When tetragonal BiBrO (space group P4/nmm) is calculated with HSE06+D3, the volume is 22 Å³/atom. Measurements on it find a volume of 20.64 Å³/atom (diffraction).
When tetragonal GaGeMn (space group P4/nmm) (treated as non-magnetic) is calculated with DFT (PBEsol), the volume is 14 Å³/atom.
We ran hybrid DFT (HSE06) on Li3AgI4 (space group Fmm2) and found that its volume is 34 Å³/atom.
When monoclinic Mg₆S₂SeTe₃ (space group Cm) is calculated with PET-MAD-S 1.6 (machine-learned potential), the volume is 28 Å³/atom.
We ran r2SCAN+U on triclinic GeMnO₆Ti₂ (space group P1) and found that its volume is 12 Å³/atom.
When Fr2PdF5 (space group P4/mmm) is calculated with DFT (r2SCAN), the volume is 23 Å³/atom.
We ran hybrid DFT (HSE06) on perovskite F₃KZn (space group Pm3̄m) (under 5 GPa pressure) and found that its volume is 13 Å³/atom. Measurements on F3KZn (Pm-3m) at ambient pressure find a volume of 13.29 Å³/atom (diffraction).
When cubic AgCaInY (space group F4̄3m) is calculated with DFT (PBEsol), the volume is 25 Å³/atom.